At the r2SCAN meta-GGA level, Al2Au4Gd3 (C2/m, #12) shows an electronic DOS at the Fermi energy of 0.51 per eV per atom.
At the r2SCAN meta-GGA level, Ti3SnO8 (P-43m) (on the lattice of Zr3SnO8) shows a lowest Γ-point phonon frequency excluding acoustic modes (imaginary reported as negative) of -230.6 cm^-1.
At the r2SCAN+rVV10 level, Hf2Sb3Te (Cm, #8) shows a ΔEf of -0.60 eV atom⁻¹.
According to r2SCAN+U, Tl2VF4 (I4/mmm) has an average volume per atom of 17.1 Å3/atom.
According to r2SCAN with HSE06 band edges, antisite Cu on the Hg sublattice in stannite Cu2GeHgS4 (in the growth that favours it most) has a midgap formation energy of 0.30 eV.
In experiments on unstrained ZrTe5 (orthorhombic Cmcm), the band gap is 0.01 eV (single crystal, 2 K, magneto-optical transmission). At the r2SCAN+rVV10 level, ZrTe5 (Cmcm) (+1.5% uniaxial strain along [001]) shows a calculated band gap of 0.00 eV.
At the HSE06+SOC level, electrons in Tc2P3 (C2/m) shows an absolute Seebeck coefficient S(T = 300 K) at doping level N = 1e+18 cm⁻³ of 2 μV/K, an absolute Seebeck coefficient S(T = 300 K) at doping level N = 1e+19 cm⁻³ of 2 μV/K, an absolute Seebeck coefficient S(T = 300 K) at doping level N = 1e+20 cm⁻³ of 2 μV/K and an absolute Seebeck coefficient S(T = 300 K) at doping level N = 1e+21 cm⁻³ of 3 μV/K.
At the r2SCAN meta-GGA level, La4AlSbSe2 (P2/m) shows a lowest Γ-point phonon frequency excluding acoustic modes (imaginary reported as negative) of 67.73 cm^-1.
At the r2SCAN meta-GGA level, YBiRuO6 (P-31c) (remark: has imaginary modes) shows a minimum phonon frequency (negative if imaginary) of -36 cm^-1.
At the r2SCAN meta-GGA level, AsNNiSr2 (P4/mmm, #123) shows an average volume per atom of 21.0 Å3/atom.
At the r2SCAN+U level, CFeO3 (C2/c, #15) (at 600 K) shows a phonon frequency at which cumulative κ_lat reaches 50% of the total of 110 cm^-1 and a phonon frequency at which cumulative κ_lat reaches 90% of the total of 252 cm^-1.
At the r2SCAN shifted to the HSE06 gap level, LaPuS3 (Pnma) shows a calculated excess of the optical onset over the energy gap of 0.12 eV, a photon energy hν at the 10 per micron onset of direct absorption of 1.92 eV, an α_direct at λ = 589 nm of 9.0 per μm and an ideal solar cell efficiency η (thickness L = 0.5 μm, direct absorption) of 29.2 %.
At the r2SCAN+SOC level, electrons in Pb2(SeO4)F2 (C2/c) shows an absolute Seebeck coefficient S(T = 300 K) at doping level N = 1e+18 cm⁻³ of -571 μV/K, an absolute Seebeck coefficient S(T = 300 K) at doping level N = 1e+19 cm⁻³ of -374 μV/K, an absolute Seebeck coefficient S(T = 300 K) at doping level N = 1e+20 cm⁻³ of -192 μV/K and an absolute Seebeck coefficient S(T = 300 K) at doping level N = 1e+21 cm⁻³ of -87 μV/K.
At the DFT-LDA level, HfO3Ra (Pm-3m, #221) (remark: without LO-TO splitting) shows a highest optical phonon frequency at Γ of 504 cm^-1.
At the r2SCAN meta-GGA level, CuRh2Zn8 (Immm, #71) shows a resistivity–mean free path product along the worst axis of 27.1 ×10⁻¹⁶ Ω m².
At the r2SCAN+rVV10 level, CrCs2FeS4 (Fddd, #70) shows an elastic stiffness constant C11 of 66.7 GPa, an elastic stiffness constant C12 of 15.6 GPa, an elastic stiffness constant C13 of 8.3 GPa, an elastic stiffness constant C22 of 26.8 GPa, an elastic stiffness constant C23 of 14.0 GPa and an elastic stiffness constant C33 of 29.1 GPa.